Computed values

[r²SCAN] tetragonal Al2InIr3 in P4/mmm, #123: bulk elastic modulus = 226 GPa
[r2SCAN+U] monoclinic CuYO2 in C2/m, #12: bulk elastic modulus = 93 GPa
[r²SCAN] rhombohedral Au4Mg2YBa in R-3m, #166: bulk elastic modulus = 60 GPa
[r²SCAN] orthorhombic BiTi6Sb in Amm2, #38: bulk elastic modulus = 110 GPa
[r²SCAN] Ta2NbGe6 in C222: bulk elastic modulus = 161 GPa
[GGA-PBEsol] OsPSb in Pmn21: bulk elastic modulus = 178 GPa
[r²SCAN] trigonal Cu2Pd2LaCa in P-3m1, #164: bulk elastic modulus = 71 GPa
[GGA-PBEsol] FeCoSn2Si2 in C2: bulk elastic modulus = 150 GPa
[r²SCAN] monoclinic CdCuLiGeS4 in Pc, #7: bulk elastic modulus = 57 GPa
[r²SCAN] Fe3Co4Ge in P4/mmm: bulk elastic modulus = 201 GPa
[r²SCAN] BaAl(BO3)F2 in P-62c: bulk elastic modulus = 79 GPa
[r²SCAN] hauerite (manganese disulphide) in Pa-3, #205: bulk elastic modulus = 66 GPa [observed: bulk modulus = 76 GPa (hauerite, powder, isothermal, static compression)]
[r²SCAN] orthorhombic V4Y3LaO16 in C222, #21: bulk elastic modulus = 132 GPa
[r²SCAN] tetragonal Al2AuTa in P4/mmm, #123: bulk elastic modulus = 163 GPa
[GGA-PBEsol] rhombohedral ZnNiLaGe in R3m, #160: bulk elastic modulus = 88 GPa
[r²SCAN] rhombohedral ScNaSeS in R3m, #160: bulk elastic modulus = 52 GPa
[r²SCAN] tetragonal GaRu5Hf4 in P4/mmm, #123: bulk elastic modulus = 212 GPa
[MACE-MPA-0 (machine-learned potential)] hexagonal GaAg2Co2Sb in P-6m2, #187: bulk elastic modulus = 110 GPa
[r²SCAN] LaScGa6 in P4/mmm: bulk elastic modulus = 71 GPa
[r²SCAN] chalcopyrite magnesium silicon diphosphide: bulk elastic modulus = 79 GPa
[r²SCAN] rhombohedral ZnPdMgSr in R3m, #160: bulk elastic modulus = 44 GPa
[PET-MAD-S 1.6 (machine-learned potential)] rhombohedral B2AsBi in R3m, #160: bulk elastic modulus = 102 GPa
[SevenNet-0 (machine-learned potential)] rhombohedral GaTi2C in R3m, #160: bulk elastic modulus = 145 GPa
[r2SCAN+rVV10] α-BIBO: bulk elastic modulus = 55 GPa [observed: bulk modulus = 38 GPa (high-pressure powder XRD)]
[r²SCAN] orthorhombic MnVB2 in Amm2, #38: bulk elastic modulus = 230 GPa
[r²SCAN] Mn2Ga3 in P-3m1: bulk elastic modulus = 79 GPa
[r²SCAN] monoclinic AuCa3Ge3 in C2/m, #12: bulk elastic modulus = 56 GPa
[r²SCAN] tetragonal Pd2HfSc in P4/mmm, #123: bulk elastic modulus = 141 GPa
[r²SCAN] orthorhombic Ru2Ca2O7 in Ima2, #46: bulk elastic modulus = 158 GPa
[GGA-PBEsol] orthorhombic CoFe3Ce2P4 in C222, #21: bulk elastic modulus = 128 GPa
[r²SCAN] cubic MnTeS in F-43m, #216: bulk elastic modulus = 35 GPa
[r²SCAN] tetragonal Au4Pd4Ta in I4/mmm, #139: bulk elastic modulus = 177 GPa